Task: estimate the r²SCAN result for a statistically disordered mixed crystal of CaAg0.25Pt0.75Sb (space group Pnma).
Answer: volume 22.9 Å3/atom

Q: What does r²SCAN give for NiPd15B8 (space group Cm)?
A: The volume is 12.5 Å3/atom.

Q: What does SevenNet-0 (machine-learned potential) give for rutile TaO2 (space group P42/mnm)?
A: The volume is 12.0 Å3/atom.
In experiments on TaO2 (I41/a), the volume is 11.31 Å³/atom (diffraction).

Task: estimate the optB88-vdW result for HfSn3O8 (space group P-4m2) (uniaxially strained by -1.5% along [001]).
Answer: volume 14.2 Å3/atom